[r²SCAN+rVV10] SnIn2SrBr6 (#146), Mössbauer hyperfine parameters of 119Sn: δIS (Sn, rel. to CaSnO3 or SnO2) = 4.18 mm/s, Sn quadrupole splitting = -0.03 mm/s, Vzz(Sn) = 0.40 ×10²¹ V/m², quadrupole asymmetry parameter for tin = 0.00
[r²SCAN+rVV10] ZrURbTe5 (#51): magnitude of the spin contribution to the uranium magnetic moment in the presence of SOC = 2.08 μB
[DFT (r2SCAN)] SnGa2ZnSr (#44): spectral position of the reflectivity minimum = 530 nm, dip reflectivity R_dip = 55 %
[r²SCAN+U+rVV10] PbMn3I8 (R-3m): net magnetic moment μ = 0.00 μ_B/atom
[HSE12] I-WCu2S4: calculated band gap Eg = 2.62 eV; vs measured: band gap = 2.1 eV (powder, diffuse reflectance)
[DFT (LDA)] TiS3 (#11): V/N = 17.3 Å³/atom; vs measured: volume = 18.12 Å³/atom (293 K, diffraction)
[r²SCAN+rVV10] FeBaB (#129): net magnetic moment μ = 0.00 μ_B/atom
[DFT (r2SCAN)] ScV2Al4 (I4/mmm): ρ(300 K) = 20.9 μΩ-cm
[DFT (r2SCAN)] β-TeO3: calculated min. direct gap (incl. SOC) = 1.98 eV
[r²SCAN+rVV10] Ba8As3NI4 (R-3m): minimum barium–nitrogen bond distance d_min = 2.94 angstrom, minimum barium–arsenic bond distance d_min = 3.19 angstrom, minimum barium–iodine bond distance d_min = 3.62 angstrom
[DFT (r2SCAN)] CrY6O12 (#148): Vzz(Y) = -14.6 ×10²¹ V/m², quadrupole asymmetry parameter for yttrium = 0.36, Vzz(Cr) = 1.48 ×10²¹ V/m², quadrupole asymmetry parameter for chromium = 0.00, magnitude of the Cr quadrupole coupling constant = 5.39 MHz, highest nuclear quadrupole resonance frequency of chromium = 2.69 MHz
[DFT (r2SCAN)] HfO2–La2O3–ZrO2 glass (57.1 mol% HfO2, 24.2 mol% La2O3, 18.6 mol% ZrO2) (remark: a learned potential made the glass): total dielectric constant (electronic + ionic) = 22.993
[r²SCAN+rVV10] SnSCNF (#62): ΔHf = -0.65 eV/atom
[BLYP+D3] Al4InAs3Sb2 (#8), (010) surface, 6.3 Å slab: VBM depth below vacuum = 4.79 eV
[r²SCAN+rVV10] monolayer WS2 on Ir(110): unrelaxed W_sep = 1.72 J/m2, interfacial separation d_int = 2.18 angstrom, contact work function = 4.89 eV
[DFT (r2SCAN)] MgCdSi2As4 (I-4), at 300 K: κL = 10 W/(m K), isotope-pure lattice thermal conductivity (LTC) = 10 W/(m K), lattice thermal conductivity at a crystallite size of 100 nm = 3.9 W/(m K), phonon thermal diffusivity Dph = 6.5 mm²/s, volumetric specific heat at constant volume = 1.57 MJ/(m³ K), anharmonic phonon line width in % of frequency (heat-capacity-weighted average) = 0.73